Simulation summary

crystal & symmetry & system & measured & functional & remark & result \\
\hline
Br8Ge3Tl2 & C2/m, monoclinic & - & - & r2SCAN+rVV10 & - & DOS effective mass m_d* of the conduction band 0.73 mₑ; effective density of states in the conduction band at room temperature 1.6e+19 per cm³; CB1–CB2 separation 0.34 eV; effective mass (holes) 0.70 mₑ; m_dh* 1.0 mₑ; valence band effective density of states N_v at room temperature 2.5e+19 per cm³ \\
AsFrNa2S4 & I-42m, tetragonal & - & - & HSE06 & - & calculated VBM–CBM gap 3.23 eV \\
Sr2LaGa4 & Immm & - & - & r2SCAN & - & elastic stiffness constant C44 28.5 GPa; elastic stiffness constant C55 32.6 GPa; elastic stiffness constant C66 38.7 GPa \\
S6TaTi & P-1, triclinic & (001) surface & - & r2SCAN & - & surface ionization potential 4.71 eV \\
Sr2PtCu3 & Pmm2 & - & - & r2SCAN & - & per-atom electron population of the occupied Pt(5d) states 9.5; platinum 5d band centre (filled states only, Fermi level at zero) -2.85 eV; per-atom electron population of the occupied Cu(3d) states 9.8; copper 3d band centre (filled states only, Fermi level at zero) -2.76 eV \\
rocksalt barium monoxide & Fm-3m, cubic & single point on the r2SCAN geometry & smallest direct gap = 3.98 eV (NaCl type, single crystal, 2 K, direct gap at X point) & HSE06 & - & calculated minimum direct band gap 3.32 eV \\
Zn3Al & P4/mmm & - & - & r2SCAN & - & unit cell dimension a 2.779 Å; lattice constant c 7.683 Å \\
tetragonal Zr3GeO8 (101)/trigonal Si3N4 (10-10) stack & - & - & - & r2SCAN+rVV10 & - & interface separation energy 2.62 J m-2; d_min (film–substrate) 1.57 Å; interface dipole 0.21 eV \\
Ni4SiY & Cmmm, orthorhombic & - & - & r2SCAN & - & ω_p (E ∥ a) 3.9 eV; plasma frequency along the b axis 5.1 eV; plasma frequency ω_p along c 4.3 eV \\
H interstitial at the Ti(0001)/4H-SiC(0001) interface & - & sheet concentration of 3.05×10¹⁴ atoms/cm² & - & r2SCAN & the cell has a built-in field; an idealized interface; this method failed its lab check on Si and Ge & electron barrier height 0.91 eV; p-type Schottky barrier height 1.69 eV \\
Co4Ni3 & Immm, orthorhombic & (017) surface, terminated by Co4Ni3 over Co4Ni3 & - & r2SCAN & - & isotropic part of the surface stress tensor (positive for tension) 2.0 N/m \\
Cl6GaIr & C2, monoclinic & - & - & r2SCAN+rVV10 & - & ΔE_hull 0.0 meV per atom; E_coh 3.41 eV/atom; mass density 4.38 g/cm^3; formation energy per atom including spin-orbit coupling -1.100 eV/atom \\
Sm2Mo2O7 & I41/a & - & - & r2SCAN+U and HSE06 & - & strongest infrared line wavenumber 385 cm-1; IR intensity of the most intense mode 3974 km/mol; total infrared absorption intensity 13208 km/mol; ω_LO,max 666 cm-1 \\
O12ScW4 & C2/m, monoclinic & - & - & r2SCAN+U & - & volume dependence of the magnetic moment, ∂ln m/∂ln V 1.00; bulk modulus of elasticity 158 GPa \\
As4BeMgSn2 & I-4, tetragonal & F interstitial defect & - & the study of a defect (r2SCAN+rVV10, against HSE06's band edges) & - & energy of formation of the defect with the Fermi energy at the gap centre, in the growth limit that favours it 2.02 eV; midgap interstitial formation energy E_form relative to the elemental phase -3.09 eV \\
Br3CdFTl2 & Immm, orthorhombic & - & - & r2SCAN+rVV10 shifted to the HSE06 gap & - & long-wavelength refractive index 2.10; high-frequency dielectric constant 4.42; refractive index at 589 nm 2.19; long-wavelength refractive-index anisotropy 0.102; optical birefringence at 589 nm 0.115; constringence 17 \\
Li3AuZnGaAs3 & C2221 & - & - & r2SCAN & - & shear modulus 41 GPa; Young's modulus of elasticity 102 GPa \\
Cu3Au-type Au3Li & - & - & - & r2SCAN & - & calculated VBM–CBM gap 0.00 eV \\
LiMgO6ScTe & R3, rhombohedral & - & - & r2SCAN & - & mass density 4.61 g/cm^3; E_compound − E_competing phases 13 meV per atom; E_coh 5.08 eV/atom \\
FeSi3V12 & Pmmm, orthorhombic & - & - & r2SCAN & metallic, and in good metals electrons carry most of the heat & Pugh ratio (K/G) 1.97; longitudinal speed of sound 7.34 km s⁻¹; transverse elastic wave velocity v_t 4.04 km s⁻¹; average sound speed v_avg 4.50 km s⁻¹; Debye characteristic temperature 575 K; minimum lattice thermal conductivity κ_min 1.6 W m-1 K-1 \\
hexagonal La2O3 & P-3m1 & Y on La's site next to Zr on La's site & - & HSE06 & - & total magnetic moment in charge state +1 0 μ_B; total magnetic moment in charge state -1 0 μ_B \\
LiSr2NTe & P4/mmm & - & - & r2SCAN & - & ΔE_hull 40 meV per atom; E_coh 3.62 eV/atom; mass density 4.51 g/cm^3; formation energy per atom including spin-orbit coupling -1.167 eV/atom \\
cubic Ir (110)/rhombohedral B6P (01-12) stack & - & - & - & r2SCAN+rVV10 & this method failed a lab check: work of separation & interface separation energy 4.06 J m-2 \\
NbPt2W & Pmmm, orthorhombic & - & - & OFR2 & - & electronic density of states near the Fermi level (within about 0.2 eV) 0.741 states/eV per atom; mean Fermi speed 4.008 10⁵ m/s \\
CdGeTe4Tl2 & I-42m, tetragonal & temp. 300 K & - & r2SCAN+rVV10 & - & frequency at which the normalised accumulated lattice thermal conductivity for 100 nm crystallites reaches 50% 34 cm-1; frequency at which the normalised accumulated lattice thermal conductivity for 100 nm crystallites reaches 90% 85 cm-1 \\
SrCrO3 & P21/m & - & - & r2SCAN+U & - & electron effective mass m* 31.00 mₑ \\
AuCaCu & P-6m2, hexagonal & - & - & r2SCAN & - & reflectivity at 450 nm 46 %; reflectivity at 550 nm 52 %; reflectivity at 633 nm 55 %; reflectivity at 650 nm 54 % \\
MgMo2O4 & Fd-3m & (100) surface, ending in half a plane of Mo2O4 over Mg & - & r2SCAN+U & - & shift of the outer Mo atoms toward the vacuum, relative to the slab midplane -0.42 Å; shift of the outer O atoms toward the vacuum, relative to the slab midplane -0.04 Å \\
Mg3NY3 & Fd-3m, cubic & - & - & r2SCAN & - & plasma energy ħω_p 1.69 eV; Fermi velocity v_F (rms) 2.27 ×10⁵ m/s; bulk resistivity × electron mean free path 41.9 ×10⁻¹⁶ Ω m² \\
strontium aluminate & Ama2, orthorhombic & - & SrAl2O4 (P21): optical gap = 6.5 eV (onset of fundamental absorption in VUV spectra) & r2SCAN & - & calculated minimum direct band gap 4.51 eV \\
InScSe2 & P63/mmc, hexagonal & - & - & r2SCAN & - & average volume per atom 25.4 Å³/atom \\
Bi2O4Sr & C2/m, monoclinic & - & - & HSE06 & - & calculated VBM–CBM gap 3.73 eV \\